Calculated properties

Within DFT-HSE06, CrP4O12 (space group C2/c) is found to have a calculated VBM–CBM gap of 0.74 eV.
The H_i defect in Ca2 S5 Sb2 (space group P21/c) (in the growth that favours it most) was studied in r2SCAN+rVV10 with HSE06 band edges, where its E_form (E_F at midgap) equals 1.45 eV.
Within an estimate of Ce³⁺'s light (r2SCAN+U ΔSCF and a learned potential's force constants, scaled to measurement), I1 O4 P1 Sr2 (space group P21/c) is found to have a predicted energy of the 5d–4f luminescence of Ce³⁺ of 3.65 eV.
Mo1 S6 Sn1 Ta1 (space group Cm) was studied in rVV10, where its atomic volume equals 20.7 Å³ per atom.
Al1 Ga1 Zn4 (space group F-43m) was studied in DFT-r2SCAN, where its ε_2 at 0.5 eV excluding the intraband (Drude) term equals 311, its ε_2 at 0.75 eV excluding the intraband (Drude) term equals 150, its ε_2 at 1 eV excluding the intraband (Drude) term equals 104, its ε_2 at 1.25 eV excluding the intraband (Drude) term equals 49, its ε_2 at 1.5 eV excluding the intraband (Drude) term equals 33 and its ε_2 at 2 eV excluding the intraband (Drude) term equals 14.
B1 Be2 F2 O3 Rb1 (space group R32) was studied in DFT-r2SCAN (remark: without LO-TO splitting), where its maximum zone-center phonon frequency (no LO-TO splitting) equals 1305 cm-1.
The V_Te defect in Al1 Ga1 Te3 (space group Cc) (site 4a at 0.4 0.08 0.65, in the growth that favours it most) was studied in r2SCAN+rVV10 with HSE06 band edges (remark: further charges may be stable), where its E_form (E_F at midgap) equals 1.40 eV.
Within DFT-r2SCAN, Au12 Ba1 (space group I4/mmm) is found to have a Fermi-level DOS including spin-orbit effects of 0.24 per eV per atom.
Within DFT-r2SCAN, a self-trapped electron in Pt1 S1 (space group P42/m) (remark: no self-trapped carrier was found) is found to have an E_ST of 0.00 eV.
Within r2SCAN+rVV10, Cs2AgAmCl6 (space group Fm-3m) is found to have an Am-projected spin moment magnitude from a calculation with spin-orbit coupling of 5.54 μB.
Within DFT-r2SCAN, Mg1 Se8 Zn7 (space group F-43m) (at 300 K) is found to have a median phonon MFP for thermal transport of 130 nm, a median speed of heat-carrying phonons of 2.0 km s⁻¹ and a median lifetime of the phonons responsible for heat conduction of 52 ps.
Within PBEsol+DMFT at 600 K with a fixed double counting, Fe4GeSi (space group P3m1) (double counting: fixed, bands: pbesol, kelvin: 600) is found to have a proportion of states on the magnetic ions at the poorer edge of the DMFT band gap, defined as 0 if the gap is absent or set by a broad band of 0.00 %.
Within DFT-r2SCAN, Pd3 Rb2 S4 (space group Fmmm) is found to have an energy above hull (E_hull) of 0.0 meV/atom, a cohesive energy of 3.71 eV/atom and a volumetric mass density of 4.56 g/cm3.
Within DFT-r2SCAN, Pt-for-Co substitution at the CoSi2/Si0.5Ge0.5 interface, CoSi2(001) ∥ Si0.5Ge0.5(001) (1.62×10¹⁴ per cm²) (remark: an idealized interface; this method failed its lab check) is found to have an n-type Schottky barrier height of 0.28 eV and a SBH for holes of 0.32 eV.
Na4AuBr2Cl (space group P2/m) was studied in optB88-vdW, where its electron effective mass m* equals 0.36 mₑ.
a-Bi2O3–WO3–Nb2O5–Ta2O5 (49.2 mol% Bi2O3, 30.5 mol% WO3, 10.2 mol% Nb2O5, 10.2 mol% Ta2O5) was studied in r2SCAN+rVV10 (remark: a learned potential made the glass), where its specific mass equals 7.52 g/cm3.
C2 Cl3 N1 (space group Cmc21) (at 3 GPa) was studied in DFT (LDA), where its calculated VBM–CBM gap equals 3.93 eV.
The O_P defect in Al2 P4 Sr3 (space group C2/c) (site 8f at 0.16 0.08 0.58) was studied in r2SCAN with HSE06 band edges, where its E(+1/0) - E_VBM equals 1.74 eV, its E_CBM - E(+1/0) equals 0.23 eV, its E(0/-1) - E_VBM equals 1.74 eV and its E_CBM - E(0/-1) equals 0.23 eV.
The Rh_Ti defect in a-O66.67Ti33.33 (mean over sites) was studied in DFT-r2SCAN (remark: the same calculation in HSE06 failed its lab check; a learned potential made the glass), where its E(+1/0) - E_VBM equals 0.96 eV, its E(0/-1) - E_VBM equals 1.42 eV, its E(-1/-2) - E_VBM equals 2.45 eV, its E(-2/-3) - E_VBM equals 2.62 eV and its E(-1/-3) - E_VBM equals 2.53 eV.
infinite-layer CaCuO2 was studied in DFT-r2SCAN, where its compression modulus equals 137 GPa. In the lab, CaCuO2 (P4/mmm) shows a bulk modulus of 96 GPa.
Po2 Sb1 Tl1 (space group P63/mmc) was studied in r2SCAN+rVV10, where its enthalpy of formation equals -0.12 eV/atom.
Ag1 In1 La2 (space group Fm-3m) was studied in DFT-r2SCAN, where its mean-field ordering temperature equals 39 K, its T_CW equals 39 K and its total magnon bandwidth W_mag equals 203 meV.
Within r2SCAN+U, Ce1 Cl6 Fe1 In1 (space group P42nm) is found to have a calculated VBM–CBM gap of 1.95 eV.
The (10-11) surface of Ca4RuO6 (space group R-3c) (ending in Ca over O, from the bulk band edges) was studied in DFT-HSE06, where its E_vac − E_VBM equals 3.95 eV.